Simulation summary

Q: What does r²SCAN give for Ta₁₀Nb in C2/m, No. 12?
A: The states at the Fermi level is 1.24 per eV per atom.

Task: estimate the EAM (force field) result for h-TiAl₂ (biaxial ε∥ = -1%, (100) plane).
Answer: volume 16.4 Å³ per atom
When unstrained TiAl2 (Cmmm) is measured, the volume is 16.09 Å³/atom (diffraction).

Q: What does GGA-PBEsol give for a neutral Pt-on-Ga antisite (site 3 of 3) in Y2Pt3CuGa4 in P-4m2 (30-atom cell, from the pure elements) (remark: doubtful: it relaxed to a cell whose proportions differ from the given one's by over 8%)?
A: The formation energy is 0.65 eV.

Q: What does r²SCAN give for La2AuGa7 in P-4m2?
A: The states at the Fermi level per eV per atom of its element (La 5d) is 0.24, the states at the Fermi level per eV per atom of its element (La 4f) is 0.085, the states at the Fermi level per eV per atom of its element (Au 5d) is 0.030, the states at the Fermi level per eV per atom of its element (Ga 4s) is 0.020 and the states at the Fermi level per eV per atom of its element (Ga 4p) is 0.11.

Task: estimate the r²SCAN+rVV10 result for Ac₂NI₂Cl in Ibam, No. 72.
Answer: field gradient Vzz (Ac) 17.7 ×10²¹ V/m², field gradient's asymmetry (Ac) 0.38, field gradient Vzz (N) -0.60 ×10²¹ V/m², field gradient's asymmetry (N) 0.06, quadrupole coupling size (N) 0.295 MHz and highest NQR line (N) 0.225 MHz

Q: What does r²SCAN+U give for CaW₂O₆ in C2/m, No. 12?
A: The net magnetic moment is 0.22 μB per atom.

Task: estimate the r²SCAN result for FeNi₆Ag in P4/mmm, No. 123.
Answer: states at the Fermi level 0.76 per eV per atom

Q: What does Meep, on r²SCAN give for TaSn₂ in Fddd, No. 70?
A: The wire-grid extinction ratio at 193 nm is 17.9 dB and the wire-grid transmittance at 193 nm is 38 %.

Task: estimate the SevenNet-0 (machine-learned potential) result for NaRhAs in P2₁3, No. 198.
Answer: lowest optical phonon at the zone centre (negative if imaginary) -25.35 cm⁻¹

Q: What does r²SCAN give for Ni₂CoSe₂ in Ibam, No. 72?
A: The states at the Fermi level is 0.36 per eV per atom.

Task: estimate the r²SCAN result for Ti₂CrNi in Fm3̄m, No. 225.
Answer: wavelength (dip in reflectance) 580 nm and reflectance (dip in reflectance) 53 %

Q: What does r²SCAN give for CsCdHgGaSe₄ in C2, No. 5?
A: The volume is 32.0 Å³ per atom.